DFT results

K₂BaTa₂O₇ (I4/mmm), temp. 600 K by r2SCAN meta-GGA → median vg (heat carriers, highest-κ direction) 2.3 km s⁻¹, median relaxation time of heat-carrying phonons along the highest-κ direction 1.9 ps
BaTiSi₃O₉ (P6̄c2) by PET-MAD, Reuss's bound at 300 K, on a structure that the potential relaxed and DFT didn't → B0 110 GPa [expt.: bulk modulus = 117.9 GPa (benitoite, low-pressure hexagonal, single crystal, single-crystal X-ray diffraction compression)]
Sc₄CCl₆ (Pbam) by r2SCAN meta-GGA → Sc 3d PDOS at EF (states/eV/Sc atom) 0.89, C 2p PDOS at EF (states/eV/C atom) 0.031, Cl 3p PDOS at EF (states/eV/Cl atom) 0.037
GeSi5As4 (C2/m) by r2SCAN meta-GGA → volume per atom 24 Å³ per atom
TlSmP₂Se₆ (P2₁) by r²SCAN+rVV10 → ratio of bulk to shear moduli (K/G) 1.95, P-wave velocity VP 2.95 km s⁻¹, speed of sound (transverse waves) 1.63 km s⁻¹, average acoustic velocity 1.82 km s⁻¹, characteristic Debye temperature Θ 182 K, κL,min 0.39 W/(m K)
K2MgPuSe4 (P2/m) by r²SCAN+rVV10 shifted to the HSE06 gap → refractive index in the long-wavelength limit 2.42, high-frequency dielectric constant 5.84, refractive index at 589 nm 2.67, birefringence Δn at long wavelengths 0.339, birefringence Δn at 589 nm 0.587, direct absorption edge (α = 1 μm⁻¹) 1.59 eV
pyrochlore-type indium disilicate by r2SCAN meta-GGA → average linear TEC at T = 1000 K 9.8 ×10⁻⁶ K⁻¹, average linear TEC at T = 1300 K 9.9 ×10⁻⁶ K⁻¹
Pd₄SnBi (F4̄3m) by WC → lowest ω_opt(Γ) (< 0 if imaginary) -91.77 1/cm